Computed values

Formula  Space group  Case  experiment  Functional  Remark  Result
melilite-type K2CoV2O7  -  -  -  r2SCAN+U  -  E_above_hull 0.0 meV per atom; ρ 2.92 g/cm3
La2AgAu4Ga3  P-4m2  -  -  r2SCAN meta-GGA  -  hyperbolic window width 0.00 eV; interband ε2 averaged over 800–2500 nm 38
orthorhombic BeSiN2  Pna21  -  volume 8.36 Å³/atom (diffraction)  PET-OMAD-S (machine-learned potential)  -  volume per atom 8.3 Å^3/atom
Rb3CeY2S6  C2/m  -  -  r2SCAN+rVV10  -  me* along b 0.69 m_e; me* (6° from a*) 0.70 m_e; effective mass of electrons at an angle of 6° to the crystallographic c axis 0.75 m_e
Zr2AlSb3  P-4m2  -  -  r2SCAN meta-GGA  -  plasma frequency 3.72 eV; √⟨v_F²⟩ 6.11 ×10⁵ m/s; product of electrical resistivity ρ and carrier mean free path λ 23.2 ×10⁻¹⁶ Ω m²; lowest free-carrier plasma energy 1.52 eV; ħω_p (max) 4.43 eV; product of bulk resistivity and mean free path (ρ0λ) along the optimal axis 16.4 ×10⁻¹⁶ Ω m²
PdHg(101) on a GeAsSe(001) substrate  -  -  -  r2SCAN+rVV10  this method failed a lab check: work of separation  ideal work of separation 0.65 J/m^2
YAl3N4  Cm  at 300 K  -  r2SCAN meta-GGA  -  median speed of heat-carrying phonons along the highest-κ direction 3.3 km/s; median τ of heat-carrying phonons along the κ_max direction 13 ps
La3AuC  C2/m  -  -  r2SCAN meta-GGA  -  K/G 2.70; longitudinal elastic wave velocity (vl) 3.10 km/s; transverse sound velocity 1.54 km/s; average sound velocity 1.73 km/s; T_Debye 171 K; theoretical minimum κL 0.38 W m⁻¹ K⁻¹